Simulation summary

CsRb4F5 (space group R-3m) by G0W0 with spin-orbit coupling => theoretical electronic band gap 9.49 eV
SrCu2O2 (space group I41/amd) by r2SCANh => theoretical electronic band gap 2.91 eV; vs expt.: band gap 3.2 eV (p-type)
CuLaPS (space group P4/nmm) by PBE => theoretical electronic band gap 0.00 eV
disilver selenide (space group P212121) by HSEsol => theoretical electronic band gap 0.00 eV; vs expt.: band gap 0.15 eV (orthorhombic)
tetragonal silicon(IV) sulfide (space group I-42d) by HSE06@PBE => theoretical electronic band gap 4.01 eV
PdK3Cl5 (space group Pnma) by HSE06 => theoretical electronic band gap 3.26 eV
cadmium indium telluride (space group I4/m) by r2SCAN+rVV10 => theoretical electronic band gap 0.75 eV; vs expt.: CdIn2Te4 (I-4): band gap 1.27 eV (optical absorption)
rubidium tetrachloroferrate(III) (space group P21) by r2SCAN+U+rVV10 => theoretical electronic band gap 2.78 eV